Computed values

Compound & Space group & System & Functional & Remark & Result & measured \\
\hline
La3InSe6 & Cmc2_1 & - & r2SCAN+rVV10 and r2SCAN & - & dimensionless Fröhlich coupling strength for electrons 1.83; binding energy of the electron polaron 47 meV; polaron effective mass m*p (electron) 1.4 m₀; average longitudinal optical (LO) phonon energy 25 meV & - \\
Rb3Ce3NpS8 & R-3m & - & r2SCAN+rVV10 & - & average electron effective mass 7.90 m₀ & - \\
Cu2O & Pn-3m & Na on Cu's site next to interstitial H & HSE06 & Na_Cu–H_i(-1) is lower with its parts further apart; shallow levels aren't counted & lowest stable net charge -1 e & - \\
Sr5Rh2 & C2/c & - & r2SCAN & - & plasma energy ħω_p 1.98 eV; √⟨v_F²⟩ 3.21 ×10⁵ m/s; bulk resistivity × electron mean free path 42.5 ×10⁻¹⁶ Ω m²; lowest plasma frequency ωp 1.56 eV; Drude plasma energy (maximum over directions) 2.24 eV; product of resistivity and electron mean free path along the most favourable axis 34.6 ×10⁻¹⁶ Ω m² & - \\
Ti3.667Nb1.333Te4 & I4/m & configurationally random alloy & r2SCAN & - & ΔHf -0.71 eV per atom & - \\
glassy indium zinc aluminum oxide (Zn/(In+Zn+Al) = 0.28, Al/(In+Zn+Al) = 0.16) & - & - & r2SCAN+rVV10 & a learned potential made the glass & mean Z*_Al 2.77 e; mean Z*_In 3.21 e; mean Z*_O -2.09 e; mean Z*_Zn 2.12 e & - \\
Tl4CaCdO8 & R3m & - & HSE06 & - & calculated band gap 0.45 eV & - \\
SrSbF7 & P-1 & - & r2SCAN & - & ΔHf -3.12 eV per atom & - \\
Mg5VO6 & C2/m & (010) surface plane, 4.5 Å thick film & r2SCAN & - & total magnetic moment per atom 0.18 μB/atom & - \\
2H-SiC & P63mc & temperature: 300 & Boltzmann equation in r2SCAN & - & lattice thermal conductivity (κxx + κyy + κzz)/3 at 300 K (r2SCAN, BTE) 477.15 W/(m K); κ_lat along the lowest-conductivity axis (T = 300 K, r²SCAN) 429 W/(m K); max/min LTC anisotropy at 300 K (DFT-r2SCAN + BTE) 1.17; average phonon linewidth-to-frequency ratio at 300 K from the Boltzmann transport equation with r2SCAN 0.13 %; proportion of κL due to wave-like phonon tunnelling at 300 K (Boltzmann equation, r2SCAN) 0.01 % & SiC (phase not stated): thermal conductivity 4.9 W/(cm K) (substrate) \\
D03 Ta3W & Fm-3m & interstitial H & r2SCAN & - & H binding energy (one added atom) 0.28 eV; ΔV_rel(H_i) 2.6 Å3; H-induced change in net cell magnetic moment (one atom added) 0.00 μ_B & - \\
TiAu2Zn6 & C2/m & - & r2SCAN & - & real part of the dielectric function at 633 nm -0.34; imaginary dielectric function ε2(633 nm) 28 & - \\
ScIn2N3 & Immm & (010) surface plane, 11.6 Å thick film & r2SCAN & - & surface electron affinity (EA) 3.20 eV & - \\
ordered KGa0.5Al0.5F3 & R-3 & - & r2SCAN & - & ΔHf -3.10 eV per atom & - \\
Ba5Nb2O10 & Cmc2_1 & - & r2SCAN & has imaginary modes; without LO-TO splitting & highest-frequency Γ mode without LO–TO splitting 790 cm⁻¹ & - \\
BaLaAgTe2Se & Cmcm & - & r2SCAN with spin–orbit coupling & - & relaxation-time-normalized electrical conductivity of the undoped crystal parallel to the a axis at 600 K 4.4e-05 ×10¹⁸ per Ω m s; relaxation-time-normalized electrical conductivity of the undoped crystal parallel to the a axis at 900 K 0.0043 ×10¹⁸ per Ω m s; undoped electrical conductivity over relaxation time along the b axis at 600 K 3.1e-05 ×10¹⁸ per Ω m s; undoped electrical conductivity over relaxation time along the b axis at 900 K 0.0030 ×10¹⁸ per Ω m s; c-axis electrical conductivity per relaxation time σ/τ of the undoped material at 600 K 1.5e-05 ×10¹⁸ per Ω m s; c-axis electrical conductivity per relaxation time σ/τ of the undoped material at 900 K 0.0014 ×10¹⁸ per Ω m s & - \\
Ag8Ni & I4/mmm & +3% biaxial strain parallel to (001) & PBEsol & doubtful & density of electronic states g(E) within roughly 0.2 eV on either side of the Fermi level 0.336 states/eV per atom & - \\
Ti5Ta5P6 & Amm2 & - & r2SCAN & - & avg. Bader vol. (Ti) 9.6 Å3; avg. Bader vol. (Ta) 15.4 Å3; avg. Bader vol. (P) 17.9 Å3 & - \\
LiNd4AuO8 & Cmmm & - & r2SCAN & - & hole effective mass along the c axis 1.8 m₀; hole effective mass along a 2.1 m₀ & - \\
ErMoC2 & Pnma & - & r2SCAN & - & bare Drude plasma energy 3.35 eV; smallest principal Drude plasma energy ħω_p 2.77 eV; energy of the lowest plasmon mode 17.20 eV; total solar absorptance of an opaque surface 49 %; visible light transmission (VLT) through a 10 nm film 25 %; bandwidth of hyperbolic dispersion 0.00 eV & - \\
CdSnZn2Te4 & I-4 & indium dopant on a cadmium site (In_Cd), 1-in-4 replacement & PBEsol & doubtful & ΔE_sub 0.69 eV & - \\
TcSi & P2_13 & - & r2SCAN & - & ħω_p 3.2 eV; rms Fermi velocity 0.28 ×10⁶ m/s; spin-summed Fermi-level DOS 0.64 per eV per atom; electron-phonon coupling strength 0.57; electron-phonon coupling parameter for transport 0.60; energy below which phonons contribute 50% of the transport coupling constant λtr 21 meV & - \\
inverse perovskite Ti3InN & - & - & r2SCAN & - & lattice constant a 4.188 Å; mass per unit volume 6.159 g/cm3; average distance from each atom to its closest neighbor 2.267 Å; mean separation ⟨d⟩ between indium and its 12 closest neighbors 2.961 Å & a = 4.19 Å (powder), density 6.15 g/cm³ (cubic, X-ray density) \\
CaMn4Al8 & I4/mmm & - & r2SCAN & - & total magnetic moment per atom 0.00 μB/atom & - \\